First-principles data

MoPd4 [#87] by r²SCAN → superconducting critical temperature Tc at μ* = 0.10 0.48 K, superconducting critical temperature Tc at μ* = 0.16 0.00 K
C6H6BrFeNO3S2 [P21/c] by r2SCAN+rVV10 → electron occupation of the 2p subshell per carbon atom 2.4, VBM-referenced center of mass of the occupied C 2p partial DOS -5.78 eV, electron occupation of the 2p subshell per oxygen atom 4.4, VBM-referenced center of mass of the occupied O 2p partial DOS -6.64 eV, electron occupation of the 3p subshell per sulfur atom 4.2, VBM-referenced center of mass of the occupied S 3p partial DOS -2.23 eV
Pt4Pd4Ga [#139] by MACE-MPA-0 (machine-learned potential) → mean atomic volume 15.3 Å3/atom
Cu5Zr12N18 [#189] by r²SCAN → calculated bandgap energy 0.00 eV
eta2-CuAl [#12] by r²SCAN → imaginary part of the interband dielectric function at 3 eV 22, imaginary part of the interband dielectric function at 5 eV 5.5
Mg5HfRh6 [#65] by r²SCAN → electronic DOS at the Fermi energy 0.38 per eV per atom
SrAgScTe3 [#11] by r2SCAN+SOC (remark: The undoped crystal's own electrons and holes change the coefficient by 10 μV/K or more up to 10¹⁸ per cm³ at 600 K and up to 10¹⁹ at 900 K, and the second set's often at heavier doping and lower temperature too. Those values hang on the gap, and on giving electrons and holes the same relaxation time. r2SCAN usually makes a gap too narrow. HSE06 gives these bands a gap of 0.81 eV) → 300 K intrinsic carrier concentration 2e+15 cm^-3, 600 K intrinsic carrier concentration 5e+17 cm^-3, 900 K intrinsic carrier concentration 4.4e+18 cm^-3
Sr2CoPdN [#123] by r²SCAN → ratio of absorption cross-section to particle volume for a small sphere suspended in water at wavelengths of 400 to 700 nm 19 μm²/μm³, ratio of absorption cross-section to particle volume for a small sphere suspended in water at wavelengths of 700 to 1350 nm 6.0 μm²/μm³
BaMg5As4 [#164], H_i center by HSE06 → (1+/1-) CTL above the VBM 0.58 eV, (1+/1-) CTL below the CBM 0.80 eV
BaAg2SbAs [#129] by r2SCAN+rVV10 → electron occupation of the 5p subshell per barium atom 6.0, Ba 5p-band center vs. EF (occupied states) -13.51 eV, electron occupation of the 4d subshell per silver atom 9.8, Ag 4d-band center vs. EF (occupied states) -4.87 eV, electron occupation of the 5s subshell per antimony atom 1.7, Sb 5s-band center vs. EF (occupied states) -9.30 eV
KCu2HfBr8 [#2] by r2SCAN+U+rVV10 → zz component of the K electric-field-gradient tensor in its principal axis system -1.62 ×10²¹ V/m², K quadrupolar asymmetry parameter ηQ 0.36, K quadrupolar coupling constant CQ (absolute value) 2.36 MHz, highest K NQR frequency 1.20 MHz, zz component of the Cu electric-field-gradient tensor in its principal axis system -6.04 ×10²¹ V/m², Cu quadrupolar asymmetry parameter ηQ 0.65
La2BiNF [I-4m2] by r²SCAN → imaginary part of the interband dielectric function at 0.5 eV 2.6, imaginary part of the interband dielectric function at 0.75 eV 0.83, imaginary part of the interband dielectric function at 1 eV 0.82, imaginary part of the interband dielectric function at 1.25 eV 1.3, imaginary part of the interband dielectric function at 1.5 eV 1.1, imaginary part of the interband dielectric function at 2 eV 1.3
LuNi2B2C [#139], +1.5% axial strain in the [001] direction by r²SCAN → room-temperature resistivity 46.5 μΩ·cm [experiment: unstrained LuNi2B2C (I4/mmm): resistivity 36 μΩ cm (single crystal, 300 K, dc transport)]
BaSrAuO3 [#12] by r²SCAN → C11 212 GPa, C12 75.9 GPa, C13 64.0 GPa, C22 190 GPa, C23 33.5 GPa, C33 119 GPa
BaMn2P2 [#139] by r2SCAN+SOC → magneto-crystalline anisotropy energy density K_MCA 0.38 MJ/m³, MAE 0.13 meV per magnetic atom
CsLiZnF6 [#149], [11-20]–[1-100] shear strain: +4.5% by PET-OMat-S (machine-learned potential) → minimum optical phonon frequency ω_min at the Γ point (imaginary modes negative) 39.85 cm-1
Dy5S7(1 0 1) surface [#12], top layer S, then S, S and Dy by r²SCAN → mean in-plane tensile surface stress 1.1 N/m
TbMgInCl6 [#163] by HSE06 (remark: 4f levels left out) → calculated min. direct gap 4.47 eV
Mo(110)/C-terminated W2C(110) (ζ-Fe2N structure) interface by r2SCAN+rVV10 → W_sep 4.48 J/m², metal–substrate work of adhesion Wa (not exceeding 2σ_metal) 4.48 J/m², wetting angle θ 71 °, interfacial distance 1.60 angstrom
TiV2O7(1 0 0) surface [#205] by r²SCAN → surface formation energy 0.39 J/m²
AgInTe2 [#160] by revTPSS (remark: doubtful: it includes the strain energy of another functional's geometry) → E − E(I-42d) 53.48 meV atom⁻¹
Rh8Pt2Sn [C2/m] by r²SCAN → average interband ε₂ between 800 and 2500 nm 108
ScMg2In [Amm2] by r²SCAN → CIE 1976 lightness 80, a* 0.00, CIELAB b* 5, C* 5
BeRe2O8 [#164] by HSE06 → calculated bandgap energy 5.02 eV
YbYAl6(BO3)8 [#155] by r²SCAN → magnetic polarization J 0.033 T
CH8N10 [#2] by HSE06 → calculated bandgap energy 6.25 eV
rutile MgF2 by r²SCAN → E_form -3.83 eV/atom [experiment: formation enthalpy -1124 kJ/mol (rutile)]
FeGeSbO6 [#102] by HSE06, on the structure from r2SCAN+U, of the electrons alone, at long wavelengths → n 2.098, Δn 0.123
Ge2BiSb3Te8 [#8] by SCAN+rVV10 (remark: doubtful: it includes the strain energy of another functional's geometry) → excess enthalpy over a mechanical mixture of R3m GeSb2Te4 and R3m GeBi2Te4 1.327 meV atom⁻¹
orthorhombic ScAlO3(001) covered by hexagonal Nb3Te4(10-10) by r2SCAN+rVV10 → shortest interatomic distance across the interface 2.14 angstrom, interface dipole potential 0.503 eV
Cs3MoBr7 [Cm] by r2SCAN+U+rVV10 → average spin moment ms per Mo site including the moments it induces 2 μB
BaAsF5 [P-1] by r2SCAN shifted to the HSE06 gap → photon energy at which the direct absorption coefficient reaches 1 μm⁻¹ 7.10 eV, calculated absorption edge offset above Eg 0.12 eV, photon energy at which the direct absorption coefficient reaches 10 μm⁻¹ 7.10 eV, direct-transition absorption coefficient α(589 nm) 0.00 per μm, ideal solar cell efficiency for a 0.5 μm thick absorber with direct absorption only 0.0 %